First-principles data

FeAl(BO3)2 (R-3) | r2SCAN+U and HSE06 | ε<sub>∞</sub>: 3.64 | ionic dielectric constant: 6.97 | refractive index n: 1.91 | linear birefringence: 0.089 | sub-bandgap reflectance: 0.098 | α<sub>e</sub>: 9.46 Å³ per formula unit
CaLa2FeO6 (C2/m) | DFT-HSE06 | ε<sub>∞</sub>: 4.91 | refractive index n: 2.21 | linear birefringence: 0.173 | sub-bandgap reflectance: 0.143 | α<sub>e</sub>: 18.1 Å³ per formula unit
tetragonal Al<sub>2</sub>TeS<sub>2</sub> (I4<sub>1</sub>md) | r2SCAN and r2SCAN+rVV10 | ε<sub>∞</sub>: 5.20 | ionic dielectric constant: 2.27 | refractive index n: 2.28 | linear birefringence: 0.051 | sub-bandgap reflectance: 0.152 | α<sub>e</sub>: 17.5 Å³ per formula unit
La2Cu(SeO3)4 (P21/c) | r2SCAN and HSE06 | ε<sub>∞</sub>: 3.27 | ionic dielectric constant: 5.91 | refractive index n: 1.81 | linear birefringence: 0.098 | sub-bandgap reflectance: 0.083 | α<sub>e</sub>: 30.8 Å³ per formula unit
rhombohedral NdNaS<sub>2</sub> (R-3m) | DFT-HSE06 | ε<sub>∞</sub>: 4.76 | refractive index n: 2.18 | linear birefringence: 0.256 | sub-bandgap reflectance: 0.138 | α<sub>e</sub>: 13.0 Å³ per formula unit
tetragonal Ni<sub>4</sub>TiHf<sub>2</sub>Sb<sub>4</sub> (I-42m) | DFT-r2SCAN | ε<sub>∞</sub>: 18.4 | ionic dielectric constant: 4.15 | refractive index n: 4.29 | linear birefringence: 0.072 | sub-bandgap reflectance: 0.387 | α<sub>e</sub>: 43.2 Å³ per formula unit
rhombohedral BaC<sub>2</sub>O<sub>2</sub>N<sub>2</sub> (R-3c) | DFT-HSE06 | ε<sub>∞</sub>: 2.95 | refractive index n: 1.72 | linear birefringence: 0.289 | sub-bandgap reflectance: 0.070 | α<sub>e</sub>: 9.28 Å³ per formula unit
triclinic AgS<sub>2</sub>O<sub>7</sub> (P-1) | DFT-HSE06 | ε<sub>∞</sub>: 3.30 | refractive index n: 1.82 | linear birefringence: 0.494 | sub-bandgap reflectance: 0.084 | α<sub>e</sub>: 15.8 Å³ per formula unit
monoclinic Cu<sub>2</sub>SiS<sub>3</sub> | DFT-r2SCAN | ε<sub>∞</sub>: 8.04 | ionic dielectric constant: 1.99 | refractive index n: 2.83 | linear birefringence: 0.143 | sub-bandgap reflectance: 0.229 | α<sub>e</sub>: 17.5 Å³ per formula unit
orthorhombic GaPO<sub>4</sub> (C222<sub>1</sub>) | B3LYP | ε<sub>∞</sub>: 2.27 | minimum optical phonon frequency at q = 0: 48 cm^-1 | max. Gamma-point phonon frequency (incl. LO/TO splitting): 1214 cm^-1; vs experiment: GaPO4 (P3121): electronic permittivity 2.57 (optical)
CdCl2-type NiI2 (R-3m) | DFT-HSE06 | ε<sub>∞</sub>: 5.53 | refractive index n: 2.35 | linear birefringence: 0.326 | sub-bandgap reflectance: 0.163 | α<sub>e</sub>: 12.9 Å³ per formula unit
rhombohedral TaSc<sub>2</sub>RbO<sub>6</sub> (R-3) | PBE0 | ε<sub>∞</sub>: 2.97 | minimum optical phonon frequency at q = 0: 44 cm^-1 | max. Gamma-point phonon frequency (incl. LO/TO splitting): 723 cm^-1
tetragonal CuSr<sub>2</sub>TeO<sub>6</sub> (I4/m) | r2SCAN and HSE06 | ε<sub>∞</sub>: 3.92 | ionic dielectric constant: 10.4 | refractive index n: 1.98 | linear birefringence: 0.064 | sub-bandgap reflectance: 0.108 | α<sub>e</sub>: 14.8 Å³ per formula unit
monoclinic CoCa<sub>2</sub>SbO<sub>6</sub> (P2<sub>1</sub>/c) | r2SCAN+U and HSE06 | ε<sub>∞</sub>: 4.55 | ionic dielectric constant: 15.3 | refractive index n: 2.13 | linear birefringence: 0.085 | sub-bandgap reflectance: 0.131 | α<sub>e</sub>: 15.0 Å³ per formula unit
orthorhombic Bi<sub>2</sub>MgCa<sub>2</sub> (Cmc2<sub>1</sub>) | DFT-HSE06 | ε<sub>∞</sub>: 11.1 | refractive index n: 3.33 | linear birefringence: 0.052 | sub-bandgap reflectance: 0.289 | α<sub>e</sub>: 28.5 Å³ per formula unit
orthorhombic Mg<sub>2</sub>BO<sub>3</sub>F (Pnma) | DFT-r2SCAN | ε<sub>∞</sub>: 2.53 | ionic dielectric constant: 4.63 | refractive index n: 1.59 | linear birefringence: 0.057 | sub-bandgap reflectance: 0.052 | α<sub>e</sub>: 5.48 Å³ per formula unit